First-principles data

According to PBEsol+DMFT, NiPW (P-62m, #189) (-1.2% axial strain in the [0001] direction) has a γ of 6.120 mJ/(mol K²).

According to PBEsol+DMFT, the (001) surface of YCo2In (Pmma) (14.1 Å film) has a γ of 34.928 mJ/(mol K²).

According to PBEsol+DMFT, FeTa5 (P4/mmm, #123) has a γ of 14.310 mJ/(mol K²).

According to PBEsol+DMFT, Co2SnTi (P4/mmm, #123) has a γ of 26.448 mJ/(mol K²).

At the PBEsol+DMFT level, Co2S (Cmcm, #63) shows a γ of 8.961 mJ/(mol K²).

According to PBEsol+DMFT, AlCo2Ni (P4/mmm, #123) (at a pressure of 6 GPa) has a γ of 46.20 mJ/(mol K²).

At the PBEsol+DMFT level, δ′-niobium nitride (NbN) (P6_3/mmc, #194) (+1% biaxial strain parallel to (11-20)) shows a γ of 1.048 mJ/(mol K²). In experiments on unstrained NbN (phase not stated), the Sommerfeld coefficient is 2.6 mJ/(mol K²) (low-temperature specific heat).

According to PBEsol+DMFT, AlCo2Cu5 (R-3m, #166) (-1.5% axial strain in the [0001] direction) has a γ of 71.408 mJ/(mol K²).

At the PBEsol+DMFT level, IrRu (Pm-3m, #221) shows a γ of 15.168 mJ/(mol K²).

According to PBEsol+DMFT, CoFeMnNi (R3m, #160) (+1.5% biaxial strain parallel to (0001)) has a γ of 40.92 mJ/(mol K²).

At the PBEsol+DMFT level, Ti2WCu (P4/mmm) shows a γ of 10.128 mJ/(mol K²).

According to PBEsol+DMFT, Co2NPdV (P4/mmm, #123) has a γ of 23.860 mJ/(mol K²).

At the PBEsol+DMFT level, CaCoRuSi2 (I-4m2, #119) shows a γ of 7.685 mJ/(mol K²).

At the PBEsol+DMFT level, Cu3O4Sr (Cmmm, #65) shows a γ of 25.192 mJ/(mol K²).

At the PBEsol+DMFT level, B2MoSc (Amm2, #38) shows a γ of 3.856 mJ/(mol K²).

At the PBEsol+DMFT level, Mo2W (Fd-3m, #227) shows a γ of 10.524 mJ/(mol K²).

At the PBEsol+DMFT level, Co4Cu3Ni (R-3m, #166) (at a pressure of 5 GPa) shows a γ of 127.04 mJ/(mol K²).

At the PBEsol+DMFT level, V2WB6 (R-3m) shows a γ of 12.546 mJ/(mol K²).

At the PBEsol+DMFT level, the (11-20) surface of GaO2Pd (R-3m, #166) (thickness t = 8.8 Å) shows a γ of 6.392 mJ/(mol K²).

According to PBEsol+DMFT, CoNi2 (C2/m, #12) (-3% axial strain in the [010] direction) has a γ of 57.63 mJ/(mol K²).

According to PBEsol+DMFT, Al9Ni4Pt2 (R3, #146) has a γ of 9.57 mJ/(mol K²).

According to PBEsol+DMFT, Fe7Ga (Fm-3m, #225) has a γ of 231.92 mJ/(mol K²).

According to PBEsol+DMFT, MgRh2Y2 (Immm, #71) (at a pressure of 3 GPa) has a γ of 6.930 mJ/(mol K²).

According to PBEsol+DMFT, S6Se4Sn3V2 (P3m1, #156) (+3% axial strain in the [11-20] direction) has a γ of 100.36 mJ/(mol K²).

According to PBEsol+DMFT, the (1 0 0) surface of CoSiZr (P4/nmm, #129) (thickness t = 9.3 Å) has a γ of 5.820 mJ/(mol K²).

According to PBEsol+DMFT, Hf3P4Ti (P3m1, #156) (at a pressure of 7.5 GPa) has a γ of 4.984 mJ/(mol K²).

At the PBEsol+DMFT level, FeGa5La (P4/mmm, #123) (remark: not the ground state) shows a γ of 10.038 mJ/(mol K²).

At the PBEsol+DMFT level, B4FeTa (P6/mmm, #191) shows a γ of 7.044 mJ/(mol K²).

According to PBEsol+DMFT, CInTi2 MAX phase has a γ of 3.008 mJ/(mol K²).

According to PBEsol+DMFT, AuPd2Pt (P4/mmm, #123) (same cell size and shape as PtPd2Cu) has a γ of 11.428 mJ/(mol K²).

According to PBEsol+DMFT, palladium ditelluride (PdTe2) (P-3m1, #164) has a γ of 3.579 mJ/(mol K²). Measurements on it find a Sommerfeld coefficient of 6 mJ/(mol K²) (from 0.4 to 3 K, from the normal state's heat capacity, on a single crystal).

According to PBEsol+DMFT, Ni2CuGa3 (P-3m1) (on the lattice of Ni2CuAl3) has a γ of 4.572 mJ/(mol K²).